Within r²SCAN, Ca2Pt2AsP (space group Pmc21) is found to have a theoretical band-gap energy of 0.0 eV.
ScUO4 (space group P21/c) was studied in HSE06, where its theoretical band-gap energy equals 3.6 eV.
Within DSH, CaZrF6 (space group C2/m) (on the lattice of CaTiF6) is found to have a theoretical band-gap energy of 14.0 eV.
Within HSE06, Ir$_2$PtNi (space group I$\bar{4}$m2) (+1.5% equibiaxial strain in (001), other strain components zero) is found to have a theoretical band-gap energy of 0.0 eV.
Within HSE06, NaLiZnS$_2$ (space group Cm) (lattice fixed to that of NaLiMnS$_2$) is found to have a theoretical band-gap energy of 2.8 eV. When unstrained NaLiZnS2 (alloy, P-3m1) is measured, the band gap is 3.41 eV (UV-Vis transmission).
CoNb$_3$(PO$_4$)$_6$ (space group P1) was studied in HSE06, where its theoretical band-gap energy equals 3.3 eV.
Within r2SCANh, CaMg$_2$Sb$_2$ (space group P$\bar{3}$m1) is found to have a theoretical band-gap energy of 1.6 eV.
C$_{14}$H$_{12}$N$_6$O$_6$Zn (space group P2$_1$/c) was studied in HSE06, where its theoretical band-gap energy equals 3.2 eV.